DFT results

[PET-OMat-S (machine-learned potential)] RePd2Co (I4/mmm): bulk modulus = 222 GPa
[r²SCAN] cubic CdRuNiPb intermetallic (F4̄3m): volume = 16.5 Å³ per atom
[r²SCAN] orthorhombic AgZn₁₄Al intermetallic (Amm2): permittivity at 633 nm (ε1) = -33, permittivity at 633 nm (ε2) = 50
[HSE06] trigonal BaYPd₂Ga₂ intermetallic (P3̄m1), (112̄0) surface plane, t_film = 9.0 Å: theoretical band gap = 0.00 eV
[r²SCAN] tetragonal LiCa₂NpN₄ (lithium calcium neptunium nitride) (I4/mmm): energy above hull = 63 meV/atom, cohesive energy = 4.86 eV/atom, density = 5.84 g/cm³, formation energy with spin-orbit coupling = -1.228 eV/atom
[WC] TiAl3-type VPt₃: net moment = 0.12 μB per atom [lab value: saturation moment per atom 0.025 μB (4.2 K, high-field magnetization to 150 kOe)]
[r²SCAN] orthorhombic Ca₅PdAg₂ intermetallic (Pbam): energy of formation = -0.34 eV per atom
[r²SCAN] alpha-LiGaO₂ (R3̄m): highest phonon frequency = 681 cm-1, highest longitudinal phonon frequency at gamma = 681 cm-1, mean phonon frequency = 371 cm-1, Debye temperature of the mean phonon frequency = 711 K, widest phonon gap = 0 cm-1, zero point energy = 68.9 meV/atom